Computed values

r2SCAN meta-GGA gives the (10-1) LiSrBO3 surface (P2_1/c, No. 14) (outermost layer LiO, subsurface O) a specific surface energy of 0.50 J m-2.

evGW0@PBEsol gives C2H8ClNOSi (P-1, No. 2) a theoretical minimum vertical band gap of 8.388 eV.

r²SCAN+rVV10 gives ZrSnO3 (R-3, No. 148) a shear modulus of elasticity of 24.1 GPa, a Young's modulus (Y) of 60.2 GPa, a Poisson coefficient of 0.25, a density of 4.97 g cm⁻³, a bulk modulus −V(∂P/∂V) of 23.0 GPa and a universal anisotropy index A^U of 7.2.

DFT-LDA gives VReSb4 (Cm, No. 8) a theoretical band gap of 0.00 eV.

SG4 predicts that BaHOCl (P6_3mc, No. 186) has a lowest ω_opt(Γ) (< 0 if imaginary) of 24.38 cm⁻¹, an average electronic part of the relative permittivity of 2.839, a static refractive index n(0) averaged over directions of 1.685 and a Δn (n_e − n_o) of -0.024.

r²SCAN+U predicts that MgMn2O4 (I4_1/a, No. 88) has a bulk modulus K of 161 GPa. Experiment gives MgMn2O4 (tetragonal spinel, I41/amd) a bulk modulus of 156 GPa (high-pressure synchrotron powder XRD).

r²SCAN+rVV10 gives F-43m BN(110) on P-4m2 CdZnTe2(100) [zincblende (110)] a work of separation of 0.281 J m-2, a shortest distance across the interface of 2.65 Å and a potential step due to the interface dipole of 0.396 eV.

r²SCAN+rVV10 gives Th4GeTe4 (C2/m, No. 12) an ε_1 at 633 nm of 5.8 and an imaginary permittivity ε″ at 633 nm of 4.0.

r2SCAN meta-GGA predicts that Ag6AuBi (P4/mmm) has a plasma frequency of 6.31 eV, an RMS Fermi velocity of 9.98 ×10⁵ m/s, a λ × ρ_0 of 13.0 ×10⁻¹⁶ Ω m², a smallest principal plasma frequency of 6.23 eV, a maximum plasma frequency of 6.34 eV and a figure of merit ρλ along the optimal transport axis of 12.8 ×10⁻¹⁶ Ω m².

r2SCAN meta-GGA gives Ra3HgTa2O9 (P-3m1) an electron effective mass of 0.74 mₑ.

r²SCAN+U predicts that Ni2MnV3(PO4)6 (P1, No. 1) has a fully spin-polarised energy range at the top of the valence band of 1.69 eV and an energy of the other spin channel's band edge above the conduction band minimum of 0.95 eV.

r2SCAN meta-GGA predicts that Sr2NiCu3Ge4 (P-4m2, No. 115) has a hyperbolic window width of 0.00 eV and an average interband ε₂ between 800 and 2500 nm of 33.